V3B4 (Immm): calculated and measured properties

Density: calculated: DFT-PBEsol 5.541 g/cm³; DFT-PBE 5.45 g/cm³; DFT-r2SCAN 5.51 g/cm³ | lab: 5.46 g/cm³ (X-ray); 5.5 g/cm³ (specific gravity)
Formation energy: calculated: PET-OMAD-S (machine-learned potential) -0.881 eV/atom; DFT-PBEsol -0.881 eV/atom; PET-MAD-S 1.6 (machine-learned potential) -0.891 eV/atom; DFT-r2SCAN -0.875 eV/atom; r2SCAN+D3(BJ)-ATM -0.891 eV/atom; MS-PBEl -0.819 eV/atom; DFT-PBE -0.827 eV/atom; RPA@r2SCAN -0.798 eV/atom; DFT-HSE06 -0.943 eV/atom; MACE-MPA-0 (machine-learned potential) -0.817 eV/atom | lab: -486.6 kJ/mol, or -0.72047 eV/atom (formation enthalpy, 298 K)
Heat capacity at 300 K: calculated: DFT-r2SCAN 113.4 J/(K mol V3B4) | lab: 119.01 J/(mol K) (heat capacity, 298 K)
Volume: calculated: DFT (LDA) 8.133 Å³/atom; MACE-MPA-0 (machine-learned potential) 8.612 Å³/atom; DFT-HSE06 8.289 Å³/atom; r2SCAN+D3(BJ)-ATM 8.37 Å³/atom; HISS 8.162 Å³/atom; PET-MAD-S 1.6 (machine-learned potential) 8.431 Å³/atom; PET-OMat-S (machine-learned potential) 8.566 Å³/atom; SOGGA11 8.962 Å³/atom; optB88-vdW 8.546 Å³/atom; DFT-PBEsol 8.347 Å³/atom; r2SCAN-L 8.485 Å³/atom; r2SCAN+rVV10+SOC 8.4 Å³/atom; DFT-PBE 8.53 Å³/atom; DFT-r2SCAN 8.44 Å³/atom | lab: 8.52 Å³/atom (diffraction)